DFT results

With r2SCAN+rVV10, we obtain for BaMnSbF (P4/nmm, tetragonal) a heat capacity at constant volume (50 K) of 35.6 J/(mol K), a heat capacity at constant volume (100 K) of 68.8 J/(mol K), a heat capacity at constant volume (200 K) of 89.6 J/(mol K), a heat capacity at constant volume (298 K) of 95.2 J/(mol K), a heat capacity at constant volume (600 K) of 98.4 J/(mol K) and a heat capacity at constant volume (1000 K) of 99.2 J/(mol K).
With DFT-r2SCAN, we obtain for CuAs$_{2}$O$_{6}$ (C2/m, monoclinic) a heat capacity at constant volume (50 K) of 15.3 J/(mol K), a heat capacity at constant volume (100 K) of 49.5 J/(mol K), a heat capacity at constant volume (200 K) of 112.5 J/(mol K), a heat capacity at constant volume (298 K) of 153.9 J/(mol K), a heat capacity at constant volume (600 K) of 201.6 J/(mol K) and a heat capacity at constant volume (1000 K) of 216.0 J/(mol K).
Calculations on Cr$_{4}$OF$_{11}$ (C2, monoclinic) with r2SCAN+U yield a heat capacity at constant volume (50 K) of 34 J/(mol K), a heat capacity at constant volume (100 K) of 120 J/(mol K), a heat capacity at constant volume (200 K) of 251 J/(mol K), a heat capacity at constant volume (298 K) of 315 J/(mol K), a heat capacity at constant volume (600 K) of 374 J/(mol K) and a heat capacity at constant volume (1000 K) of 390 J/(mol K).
Calculations on CaB$_{2}$N$_{2}$H$_{10}$ (C2, monoclinic) with r2SCAN+rVV10 yield a heat capacity at constant volume (50 K) of 22 J/(mol K), a heat capacity at constant volume (100 K) of 60 J/(mol K), a heat capacity at constant volume (200 K) of 108 J/(mol K), a heat capacity at constant volume (298 K) of 144 J/(mol K), a heat capacity at constant volume (600 K) of 226 J/(mol K) and a heat capacity at constant volume (1000 K) of 286 J/(mol K).
Calculations on monoclinic FePO$_{4}$ with r2SCAN+U yield a heat capacity at constant volume (50 K) of 15.0 J/(mol K), a heat capacity at constant volume (100 K) of 40.2 J/(mol K), a heat capacity at constant volume (200 K) of 76.2 J/(mol K), a heat capacity at constant volume (298 K) of 97.8 J/(mol K), a heat capacity at constant volume (600 K) of 129.0 J/(mol K) and a heat capacity at constant volume (1000 K) of 141.0 J/(mol K).
Calculations on Mg$_{2}$SiO$_{4}$ (Fd$\bar{3}$m, cubic) with DFT-r2SCAN yield a heat capacity at constant volume (50 K) of 3.5 J/(mol K), a heat capacity at constant volume (100 K) of 24.5 J/(mol K), a heat capacity at constant volume (200 K) of 79.1 J/(mol K), a heat capacity at constant volume (298 K) of 114.1 J/(mol K), a heat capacity at constant volume (600 K) of 154.7 J/(mol K) and a heat capacity at constant volume (1000 K) of 166.6 J/(mol K). As measured, it has a heat capacity of 114.7 J/(mol K) (301 K, thermal relaxation calorimetry).
Calculations on AgZn$_{2}$InS$_{4}$ (I$\bar{4}$2m, tetragonal) with DFT-r2SCAN yield a heat capacity at constant volume (50 K) of 60.8 J/(mol K), a heat capacity at constant volume (100 K) of 112.8 J/(mol K), a heat capacity at constant volume (200 K) of 165.6 J/(mol K), a heat capacity at constant volume (298 K) of 182.4 J/(mol K), a heat capacity at constant volume (600 K) of 195.2 J/(mol K) and a heat capacity at constant volume (1000 K) of 197.6 J/(mol K).
With DFT-r2SCAN, we obtain for Mg$_{2}$SnGeP$_{4}$ (I$\bar{4}$, tetragonal) a heat capacity at constant volume (50 K) of 38.4 J/(mol K), a heat capacity at constant volume (100 K) of 88.8 J/(mol K), a heat capacity at constant volume (200 K) of 152.0 J/(mol K), a heat capacity at constant volume (298 K) of 175.2 J/(mol K), a heat capacity at constant volume (600 K) of 192.8 J/(mol K) and a heat capacity at constant volume (1000 K) of 196.8 J/(mol K).
Calculations on BaTiF$_{5}$ (C2/c, monoclinic) with r2SCAN+U yield a heat capacity at constant volume (50 K) of 44.8 J/(mol K), a heat capacity at constant volume (100 K) of 88.9 J/(mol K), a heat capacity at constant volume (200 K) of 133.7 J/(mol K), a heat capacity at constant volume (298 K) of 151.9 J/(mol K), a heat capacity at constant volume (600 K) of 168.0 J/(mol K) and a heat capacity at constant volume (1000 K) of 172.2 J/(mol K).
Calculations on MgTiRh$_{4}$Zn$_{2}$ (P4/mmm, tetragonal) with DFT-r2SCAN yield a heat capacity at constant volume (50 K) of 43.2 J/(mol K), a heat capacity at constant volume (100 K) of 116.0 J/(mol K), a heat capacity at constant volume (200 K) of 170.4 J/(mol K), a heat capacity at constant volume (298 K) of 185.6 J/(mol K), a heat capacity at constant volume (600 K) of 196.0 J/(mol K) and a heat capacity at constant volume (1000 K) of 198.4 J/(mol K).
With r2SCAN+rVV10, we obtain for C$_{24}$H$_{20}$BRb (I$\bar{4}$2m, tetragonal) a heat capacity at constant volume (50 K) of 92 J/(mol K), a heat capacity at constant volume (100 K) of 161 J/(mol K), a heat capacity at constant volume (200 K) of 267 J/(mol K), a heat capacity at constant volume (298 K) of 386 J/(mol K), a heat capacity at constant volume (600 K) of 690 J/(mol K) and a heat capacity at constant volume (1000 K) of 883 J/(mol K).
With r2SCAN+rVV10, we obtain for ordered InAs$_{0.875}$P$_{0.125}$ (F$\bar{4}$3m, cubic) a heat capacity at constant volume (50 K) of 18.0 J/(mol K), a heat capacity at constant volume (100 K) of 33.0 J/(mol K), a heat capacity at constant volume (200 K) of 44.2 J/(mol K), a heat capacity at constant volume (298 K) of 47.2 J/(mol K), a heat capacity at constant volume (600 K) of 49.2 J/(mol K) and a heat capacity at constant volume (1000 K) of 49.6 J/(mol K).